{"formula": "cubic ReO3", "sg": "Pm-3m", "observed": "plasma energy 5.5 eV", "xc": "DFT-r2SCAN", "unscreened Drude plasma frequency ħω_p [eV]": 5.87, "energy of the lowest plasmon mode [eV]": 2.32, "photon-energy span of the clear window above the plasmon [eV]": 0.68, "localised surface plasmon Q factor (−ε1/ε2) for 633 nm light": 6.4, "absorptance averaged over the solar spectrum in the opaque limit [%]": 29, "luminous transmittance of a 10 nm thick film [%]": 95}
{"formula": "Nb2WMo2", "sg": "Cmcm", "xc": "DFT-r2SCAN", "unscreened Drude plasma frequency ħω_p [eV]": 7.14, "smallest eigenvalue of the unscreened plasma frequency tensor [eV]": 5.99, "energy of the lowest plasmon mode [eV]": 10.79, "localised surface plasmon Q factor (−ε1/ε2) for 633 nm light": 0.17, "absorptance averaged over the solar spectrum in the opaque limit [%]": 33, "luminous transmittance of a 10 nm thick film [%]": 17}
{"formula": "MgPd6Cu5", "sg": "Immm, orthorhombic", "xc": "DFT-r2SCAN", "unscreened Drude plasma frequency ħω_p [eV]": 5.45, "smallest eigenvalue of the unscreened plasma frequency tensor [eV]": 5.34, "localised surface plasmon Q factor (−ε1/ε2) for 633 nm light": 0.43, "absorptance averaged over the solar spectrum in the opaque limit [%]": 37, "luminous transmittance of a 10 nm thick film [%]": 25, "width of the hyperbolic region [eV]": 0.00}
{"formula": "Pd3InO6", "sg": "Cmmm, orthorhombic", "xc": "DFT-r2SCAN", "unscreened Drude plasma frequency ħω_p [eV]": 2.01, "smallest eigenvalue of the unscreened plasma frequency tensor [eV]": 1.41, "energy of the lowest plasmon mode [eV]": 0.87, "photon-energy span of the clear window above the plasmon [eV]": 0.00, "absorptance averaged over the solar spectrum in the opaque limit [%]": 65, "luminous transmittance of a 10 nm thick film [%]": 35}
{"formula": "NbAuZnAl", "sg": "Pmmm", "xc": "DFT-r2SCAN", "unscreened Drude plasma frequency ħω_p [eV]": 4.56, "smallest eigenvalue of the unscreened plasma frequency tensor [eV]": 4.41, "energy of the lowest plasmon mode [eV]": 16.42, "absorptance averaged over the solar spectrum in the opaque limit [%]": 50, "luminous transmittance of a 10 nm thick film [%]": 31, "width of the hyperbolic region [eV]": 0.00}
{"formula": "YTh2P3", "sg": "Immm, orthorhombic", "xc": "DFT-r2SCAN", "unscreened Drude plasma frequency ħω_p [eV]": 5.01, "smallest eigenvalue of the unscreened plasma frequency tensor [eV]": 4.86, "energy of the lowest plasmon mode [eV]": 1.55, "photon-energy span of the clear window above the plasmon [eV]": 0.14, "absorptance averaged over the solar spectrum in the opaque limit [%]": 54, "luminous transmittance of a 10 nm thick film [%]": 62}
{"formula": "Y4PdAg2Al", "sg": "R-3m", "xc": "DFT-r2SCAN", "unscreened Drude plasma frequency ħω_p [eV]": 3.86, "smallest eigenvalue of the unscreened plasma frequency tensor [eV]": 3.50, "energy of the lowest plasmon mode [eV]": 11.82, "localised surface plasmon Q factor (−ε1/ε2) for 633 nm light": 0.21, "absorptance averaged over the solar spectrum in the opaque limit [%]": 43, "luminous transmittance of a 10 nm thick film [%]": 40}
{"formula": "Sc2PtCu", "sg": "Fm-3m, cubic", "xc": "DFT-r2SCAN", "unscreened Drude plasma frequency ħω_p [eV]": 5.40, "energy of the lowest plasmon mode [eV]": 12.88, "localised surface plasmon Q factor (−ε1/ε2) for 633 nm light": 0.56, "absorptance averaged over the solar spectrum in the opaque limit [%]": 40, "luminous transmittance of a 10 nm thick film [%]": 56, "average interband contribution to Im(ε) in the 800–2500 nm range": 31}
{"formula": "Sc5GeS4", "sg": "I4/m, tetragonal", "xc": "DFT-r2SCAN", "unscreened Drude plasma frequency ħω_p [eV]": 4.82, "smallest eigenvalue of the unscreened plasma frequency tensor [eV]": 4.62, "energy of the lowest plasmon mode [eV]": 18.89, "absorptance averaged over the solar spectrum in the opaque limit [%]": 50, "luminous transmittance of a 10 nm thick film [%]": 48, "width of the hyperbolic region [eV]": 0.00}
{"formula": "Zr3Pd2PtGa3", "sg": "P-6", "xc": "DFT-r2SCAN", "unscreened Drude plasma frequency ħω_p [eV]": 1.61, "smallest eigenvalue of the unscreened plasma frequency tensor [eV]": 1.07, "energy of the lowest plasmon mode [eV]": 15.08, "absorptance averaged over the solar spectrum in the opaque limit [%]": 45, "luminous transmittance of a 10 nm thick film [%]": 17, "width of the hyperbolic region [eV]": 0.00}
{"formula": "Mg5AuGa2", "sg": "Pbam, orthorhombic", "xc": "DFT-r2SCAN", "unscreened Drude plasma frequency ħω_p [eV]": 5.84, "smallest eigenvalue of the unscreened plasma frequency tensor [eV]": 5.39, "energy of the lowest plasmon mode [eV]": 11.97, "localised surface plasmon Q factor (−ε1/ε2) for 633 nm light": 1.1, "absorptance averaged over the solar spectrum in the opaque limit [%]": 19, "luminous transmittance of a 10 nm thick film [%]": 16}
{"formula": "ZrCuSi", "sg": "Pnma, orthorhombic", "xc": "DFT-r2SCAN", "unscreened Drude plasma frequency ħω_p [eV]": 3.15, "smallest eigenvalue of the unscreened plasma frequency tensor [eV]": 2.72, "energy of the lowest plasmon mode [eV]": 17.87, "absorptance averaged over the solar spectrum in the opaque limit [%]": 49, "luminous transmittance of a 10 nm thick film [%]": 24, "width of the hyperbolic region [eV]": 0.00}
{"formula": "Ni4BiSb12", "sg": "Im-3, cubic", "xc": "DFT-r2SCAN", "unscreened Drude plasma frequency ħω_p [eV]": 4.07, "energy of the lowest plasmon mode [eV]": 15.98, "localised surface plasmon Q factor (−ε1/ε2) for 633 nm light": 0.14, "absorptance averaged over the solar spectrum in the opaque limit [%]": 33, "luminous transmittance of a 10 nm thick film [%]": 15, "average interband contribution to Im(ε) in the 800–2500 nm range": 51}
{"formula": "Ca8RhAg2", "sg": "C2/m", "xc": "DFT-r2SCAN", "unscreened Drude plasma frequency ħω_p [eV]": 3.14, "smallest eigenvalue of the unscreened plasma frequency tensor [eV]": 2.81, "energy of the lowest plasmon mode [eV]": 9.47, "localised surface plasmon Q factor (−ε1/ε2) for 633 nm light": 0.80, "absorptance averaged over the solar spectrum in the opaque limit [%]": 35, "luminous transmittance of a 10 nm thick film [%]": 47}
{"formula": "TaSn", "sg": "P2_13, cubic", "xc": "DFT-r2SCAN", "unscreened Drude plasma frequency ħω_p [eV]": 3.79, "energy of the lowest plasmon mode [eV]": 17.85, "absorptance averaged over the solar spectrum in the opaque limit [%]": 49, "luminous transmittance of a 10 nm thick film [%]": 27, "average interband contribution to Im(ε) in the 800–2500 nm range": 28}
{"formula": "Ag3ZnGa3", "sg": "P6_3/m, hexagonal", "xc": "DFT-r2SCAN", "unscreened Drude plasma frequency ħω_p [eV]": 5.71, "smallest eigenvalue of the unscreened plasma frequency tensor [eV]": 5.00, "energy of the lowest plasmon mode [eV]": 11.37, "localised surface plasmon Q factor (−ε1/ε2) for 633 nm light": 1.2, "absorptance averaged over the solar spectrum in the opaque limit [%]": 18, "luminous transmittance of a 10 nm thick film [%]": 14}
{"formula": "AuSi2As4", "sg": "I-42m, tetragonal", "xc": "DFT-r2SCAN", "unscreened Drude plasma frequency ħω_p [eV]": 3.33, "smallest eigenvalue of the unscreened plasma frequency tensor [eV]": 2.06, "energy of the lowest plasmon mode [eV]": 17.22, "absorptance averaged over the solar spectrum in the opaque limit [%]": 57, "luminous transmittance of a 10 nm thick film [%]": 33, "width of the hyperbolic region [eV]": 0.00}
{"formula": "Ba2Pt4Ga3Si", "sg": "P-4m2, tetragonal", "xc": "DFT-r2SCAN", "unscreened Drude plasma frequency ħω_p [eV]": 4.16, "smallest eigenvalue of the unscreened plasma frequency tensor [eV]": 2.11, "energy of the lowest plasmon mode [eV]": 12.11, "localised surface plasmon Q factor (−ε1/ε2) for 633 nm light": 0.63, "absorptance averaged over the solar spectrum in the opaque limit [%]": 37, "luminous transmittance of a 10 nm thick film [%]": 35}
{"formula": "ScMoAl", "sg": "Amm2", "xc": "DFT-r2SCAN", "unscreened Drude plasma frequency ħω_p [eV]": 2.66, "smallest eigenvalue of the unscreened plasma frequency tensor [eV]": 1.73, "energy of the lowest plasmon mode [eV]": 16.97, "localised surface plasmon Q factor (−ε1/ε2) for 633 nm light": 0.09, "absorptance averaged over the solar spectrum in the opaque limit [%]": 39, "luminous transmittance of a 10 nm thick film [%]": 19}
{"formula": "Y3Mg3C", "sg": "Fd-3m, cubic", "xc": "DFT-r2SCAN", "unscreened Drude plasma frequency ħω_p [eV]": 1.85, "energy of the lowest plasmon mode [eV]": 12.36, "localised surface plasmon Q factor (−ε1/ε2) for 633 nm light": 0.43, "absorptance averaged over the solar spectrum in the opaque limit [%]": 42, "luminous transmittance of a 10 nm thick film [%]": 34, "average interband contribution to Im(ε) in the 800–2500 nm range": 34}
{"formula": "NiPd2Au", "sg": "R-3m, rhombohedral", "xc": "DFT-r2SCAN", "unscreened Drude plasma frequency ħω_p [eV]": 6.29, "smallest eigenvalue of the unscreened plasma frequency tensor [eV]": 5.26, "localised surface plasmon Q factor (−ε1/ε2) for 633 nm light": 0.49, "absorptance averaged over the solar spectrum in the opaque limit [%]": 31, "luminous transmittance of a 10 nm thick film [%]": 21, "width of the hyperbolic region [eV]": 0.00}
{"formula": "Ga3Al11", "sg": "Immm, orthorhombic", "xc": "DFT-r2SCAN", "unscreened Drude plasma frequency ħω_p [eV]": 7.50, "smallest eigenvalue of the unscreened plasma frequency tensor [eV]": 6.41, "energy of the lowest plasmon mode [eV]": 14.79, "localised surface plasmon Q factor (−ε1/ε2) for 633 nm light": 1.3, "absorptance averaged over the solar spectrum in the opaque limit [%]": 13, "luminous transmittance of a 10 nm thick film [%]": 8}
{"formula": "BaZn2Al6", "sg": "P4/mmm, tetragonal", "xc": "DFT-r2SCAN", "unscreened Drude plasma frequency ħω_p [eV]": 7.03, "smallest eigenvalue of the unscreened plasma frequency tensor [eV]": 3.72, "energy of the lowest plasmon mode [eV]": 12.52, "localised surface plasmon Q factor (−ε1/ε2) for 633 nm light": 0.66, "absorptance averaged over the solar spectrum in the opaque limit [%]": 22, "luminous transmittance of a 10 nm thick film [%]": 12}
{"formula": "Sr3Pd2Ag2Ge4", "sg": "Immm", "xc": "DFT-r2SCAN", "unscreened Drude plasma frequency ħω_p [eV]": 3.85, "smallest eigenvalue of the unscreened plasma frequency tensor [eV]": 2.11, "energy of the lowest plasmon mode [eV]": 12.40, "localised surface plasmon Q factor (−ε1/ε2) for 633 nm light": 0.43, "absorptance averaged over the solar spectrum in the opaque limit [%]": 46, "luminous transmittance of a 10 nm thick film [%]": 45}
{"formula": "MgPd6In5", "sg": "Cmmm, orthorhombic", "xc": "DFT-r2SCAN", "unscreened Drude plasma frequency ħω_p [eV]": 7.27, "smallest eigenvalue of the unscreened plasma frequency tensor [eV]": 7.14, "energy of the lowest plasmon mode [eV]": 11.67, "localised surface plasmon Q factor (−ε1/ε2) for 633 nm light": 1.7, "absorptance averaged over the solar spectrum in the opaque limit [%]": 27, "luminous transmittance of a 10 nm thick film [%]": 58}
{"formula": "CaAgIn", "sg": "P-62m, hexagonal", "xc": "DFT-r2SCAN", "unscreened Drude plasma frequency ħω_p [eV]": 4.78, "smallest eigenvalue of the unscreened plasma frequency tensor [eV]": 4.20, "energy of the lowest plasmon mode [eV]": 10.65, "localised surface plasmon Q factor (−ε1/ε2) for 633 nm light": 0.94, "absorptance averaged over the solar spectrum in the opaque limit [%]": 31, "luminous transmittance of a 10 nm thick film [%]": 34}
{"formula": "Y4RhTe2Se", "sg": "P2/m, monoclinic", "xc": "r2SCAN+rVV10", "unscreened Drude plasma frequency ħω_p [eV]": 2.74, "smallest eigenvalue of the unscreened plasma frequency tensor [eV]": 2.44, "energy of the lowest plasmon mode [eV]": 15.11, "absorptance averaged over the solar spectrum in the opaque limit [%]": 61, "luminous transmittance of a 10 nm thick film [%]": 46, "width of the hyperbolic region [eV]": 0.00}
{"formula": "CaAu6Sn2", "sg": "P4/mmm, tetragonal", "xc": "DFT-r2SCAN", "unscreened Drude plasma frequency ħω_p [eV]": 5.20, "smallest eigenvalue of the unscreened plasma frequency tensor [eV]": 4.53, "energy of the lowest plasmon mode [eV]": 10.22, "localised surface plasmon Q factor (−ε1/ε2) for 633 nm light": 0.07, "absorptance averaged over the solar spectrum in the opaque limit [%]": 34, "luminous transmittance of a 10 nm thick film [%]": 20}
{"formula": "MgCuAu3", "sg": "C2/c, monoclinic", "xc": "DFT-r2SCAN", "unscreened Drude plasma frequency ħω_p [eV]": 7.54, "smallest eigenvalue of the unscreened plasma frequency tensor [eV]": 7.15, "localised surface plasmon Q factor (−ε1/ε2) for 633 nm light": 2.4, "absorptance averaged over the solar spectrum in the opaque limit [%]": 21, "luminous transmittance of a 10 nm thick film [%]": 44, "width of the hyperbolic region [eV]": 0.00}
{"formula": "Zr2Fe3Ru", "sg": "P63/mmc", "xc": "DFT-r2SCAN", "unscreened Drude plasma frequency ħω_p [eV]": 2.81, "smallest eigenvalue of the unscreened plasma frequency tensor [eV]": 2.40, "energy of the lowest plasmon mode [eV]": 17.42, "localised surface plasmon Q factor (−ε1/ε2) for 633 nm light": 0.03, "absorptance averaged over the solar spectrum in the opaque limit [%]": 40, "luminous transmittance of a 10 nm thick film [%]": 17}
{"formula": "CaMg3Zn3", "sg": "P2_1/m, monoclinic", "xc": "DFT-r2SCAN", "unscreened Drude plasma frequency ħω_p [eV]": 4.76, "smallest eigenvalue of the unscreened plasma frequency tensor [eV]": 3.94, "energy of the lowest plasmon mode [eV]": 10.87, "localised surface plasmon Q factor (−ε1/ε2) for 633 nm light": 0.69, "absorptance averaged over the solar spectrum in the opaque limit [%]": 25, "luminous transmittance of a 10 nm thick film [%]": 21}
{"formula": "Y6As3PS2", "sg": "C2/m", "xc": "DFT-r2SCAN", "unscreened Drude plasma frequency ħω_p [eV]": 4.29, "smallest eigenvalue of the unscreened plasma frequency tensor [eV]": 4.23, "energy of the lowest plasmon mode [eV]": 1.41, "photon-energy span of the clear window above the plasmon [eV]": 0.27, "absorptance averaged over the solar spectrum in the opaque limit [%]": 59, "luminous transmittance of a 10 nm thick film [%]": 61}